Calculated properties

| crystal | space group | theory | remark | result | experimental value |
|---|---|---|---|---|---|
| tetragonal ZnMn2O4 | I4_1/a, no. 88 | DFT-PBE | - | highest magnetic moment on any atom 3.09 μB; magnetization 0.00 T; min(E_non-FM) − EFM -72.2 meV per magnetic atom | - |
| monoclinic Mn3FeSb4 | C2/m, no. 12 | DFT-r2SCAN | - | highest magnetic moment on any atom 3.84 μB; magnetization 0.95 T; absolute spin polarisation at the Fermi level 8 %; min(E_non-FM) − EFM 58 meV per magnetic atom | - |
| monoclinic Sr2ScRuO6 | P2_1/c, no. 14 | DFT-PBE | - | highest magnetic moment on any atom 1.41 μB; magnetization 0.00 T; min(E_non-FM) − EFM -93 meV per magnetic atom | ordered moment = 1.97 μB (for Ru, 3 K, neutron powder diffraction) |
| monoclinic KBaRuO4 | C2/m, no. 12 | DFT-r2SCAN | - | highest magnetic moment on any atom 1.34 μB; magnetization 0.00 T; min(E_non-FM) − EFM -111.5 meV per magnetic atom | - |
| Ca3Y5Cu2Zn2 | P4/mmm | DFT-r2SCAN | - | highest magnetic moment on any atom 0.58 μB; magnetization 0.00 T; absolute spin polarisation at the Fermi level 0.0 %; min(E_non-FM) − EFM -20 meV per magnetic atom | - |
| Fe4Co3Ga | R-3m | DFT-r2SCAN | - | highest magnetic moment on any atom 2.97 μB; magnetization 1.96 T; absolute spin polarisation at the Fermi level 5 %; min(E_non-FM) − EFM 190 meV per magnetic atom | - |
| KPdCrF6 | C2 | r2SCAN+U | - | highest magnetic moment on any atom 2.35 μB; magnetization 0.08 T; min(E_non-FM) − EFM -34 meV per magnetic atom | - |
| monoclinic RbNiO2 | C2/m, no. 12 | r2SCAN+rVV10 | the magnetic order is undecided | highest magnetic moment on any atom 0.71 μB; magnetization 0.16 T | - |
| Tl3NiCl5 | I4/mcm | DFT-PBE | - | highest magnetic moment on any atom 1.40 μB; magnetization 0.00 T; min(E_non-FM) − EFM -3 meV per magnetic atom | - |
| triclinic BaNbF6 | P-1, no. 2 | DFT-r2SCAN | the magnetic order is undecided | highest magnetic moment on any atom 0.46 μB; magnetization 0.00 T; min(E_non-FM) − EFM 0.0 meV per magnetic atom | - |
| tetragonal Na4IrO4 | I4/m, no. 87 | r2SCAN+rVV10 | - | highest magnetic moment on any atom 1.16 μB; magnetization 0.00 T; min(E_non-FM) − EFM -10 meV per magnetic atom | - |
| Ni3O4 | C2/m | DFT-r2SCAN | - | highest magnetic moment on any atom 1.43 μB; magnetization 0.00 T; absolute spin polarisation at the Fermi level 0.0 %; min(E_non-FM) − EFM -53.8 meV per magnetic atom | - |
| tetragonal WTcO4Cl2 | I4/mmm, no. 139 | r2SCAN+rVV10 | - | highest magnetic moment on any atom 0.78 μB; magnetization 0.13 T; absolute spin polarisation at the Fermi level 31 %; min(E_non-FM) − EFM 32.3 meV per magnetic atom | - |
| tetragonal Ba2RhO4 | I4/mmm, no. 139 | DFT-r2SCAN | the magnetic order is undecided | highest magnetic moment on any atom 0.59 μB; magnetization 0.12 T; absolute spin polarisation at the Fermi level 85 %; min(E_non-FM) − EFM 0.0 meV per magnetic atom | - |
| Eu3(BO3)2 | R-3m | DFT-r2SCAN | - | highest magnetic moment on any atom 6.79 μB; magnetization 1.62 T; absolute spin polarisation at the Fermi level 93 %; min(E_non-FM) − EFM 11 meV per magnetic atom | - |
| tetragonal Eu(PF6)Cl | P4/nmm, no. 129 | r2SCAN+rVV10 | the magnetic order is undecided | highest magnetic moment on any atom 6.82 μB; magnetization 0.64 T; min(E_non-FM) − EFM 0.0 meV per magnetic atom | - |
| orthorhombic VI2 | Pbcn, no. 60 | DFT-r2SCAN | - | highest magnetic moment on any atom 2.68 μB; magnetization 0.37 T; min(E_non-FM) − EFM 6 meV per magnetic atom | - |
| VCoP | Pnma | DFT-r2SCAN | - | highest magnetic moment on any atom 1.23 μB; magnetization 0.00 T; absolute spin polarisation at the Fermi level 0.0 %; min(E_non-FM) − EFM -32.6 meV per magnetic atom | - |
| orthorhombic NaNiPO4·H2O | Pmn2_1, no. 31 | r2SCAN+U+rVV10 | - | highest magnetic moment on any atom 1.71 μB; magnetization 0.00 T; min(E_non-FM) − EFM -2 meV per magnetic atom | - |
| monoclinic Pt5CrO12 | P2/m, no. 10 | DFT-r2SCAN | - | highest magnetic moment on any atom 2.17 μB; magnetization 0.08 T; absolute spin polarisation at the Fermi level 77 %; min(E_non-FM) − EFM 5 meV per magnetic atom | - |
| KVMoF6 | Pmmm | r2SCAN+U | - | highest magnetic moment on any atom 2.26 μB; magnetization 0.00 T; min(E_non-FM) − EFM -57 meV per magnetic atom | - |
| hexagonal Y2Fe2Br | P-6m2, no. 187 | DFT-PBE | - | highest magnetic moment on any atom 1.15 μB; magnetization 0.21 T; absolute spin polarisation at the Fermi level 24 %; min(E_non-FM) − EFM 1 meV per magnetic atom | - |
| ScCr2Si6 | C222 | DFT-r2SCAN | - | highest magnetic moment on any atom 1.07 μB; magnetization 0.00 T; absolute spin polarisation at the Fermi level 0.0 %; min(E_non-FM) − EFM -5 meV per magnetic atom | - |
| tetragonal Rb2NiMnCl6 | P4/mmm, no. 123 | r2SCAN+U+rVV10 | - | highest magnetic moment on any atom 4.40 μB; magnetization 0.00 T; min(E_non-FM) − EFM -94 meV per magnetic atom | - |
| Li2TlFeF6 | R-3 | r2SCAN+U | the magnetic order is undecided | highest magnetic moment on any atom 4.10 μB; magnetization 0.00 T; min(E_non-FM) − EFM 0.0 meV per magnetic atom | - |
| tetragonal ZrMnFePt5 | P4/mmm, no. 123 | DFT-r2SCAN | - | highest magnetic moment on any atom 4.11 μB; magnetization 0.12 T; absolute spin polarisation at the Fermi level 70 %; min(E_non-FM) − EFM -79 meV per magnetic atom | - |
| orthorhombic BaMn2O4 | Ama2, no. 40 | r2SCAN+U+rVV10 | - | highest magnetic moment on any atom 3.22 μB; magnetization 0.00 T; min(E_non-FM) − EFM -39.9 meV per magnetic atom | - |
| hexagonal Ca3NdNi4 | P-6m2, no. 187 | DFT-r2SCAN | 4f moments left out; the magnetic order is undecided | highest magnetic moment on any atom 0.33 μB; magnetization 0.00 T; absolute spin polarisation at the Fermi level 0.0 %; min(E_non-FM) − EFM -4 meV per magnetic atom | - |
| tetragonal Sc2Zr5Cd9 | P4/mmm, no. 123 | DFT-r2SCAN | - | highest magnetic moment on any atom 0.29 μB; magnetization 0.04 T; absolute spin polarisation at the Fermi level 21 %; min(E_non-FM) − EFM 7 meV per magnetic atom | - |
| hexagonal Eu2AgAuSb2 | P-6m2, no. 187 | DFT-r2SCAN | - | highest magnetic moment on any atom 6.91 μB; magnetization 1.01 T; absolute spin polarisation at the Fermi level 90 %; min(E_non-FM) − EFM 3 meV per magnetic atom | - |
| monoclinic GdScTa2B6 | Pm, no. 6 | DFT-r2SCAN | - | highest magnetic moment on any atom 7.05 μB; magnetization 0.00 T; absolute spin polarisation at the Fermi level 0.0 %; min(E_non-FM) − EFM -6 meV per magnetic atom | - |
| cubic KMnMoF6 | F-43m, no. 216 | DFT-PBE | - | highest magnetic moment on any atom 4.16 μB; magnetization 0.16 T; min(E_non-FM) − EFM -26 meV per magnetic atom | - |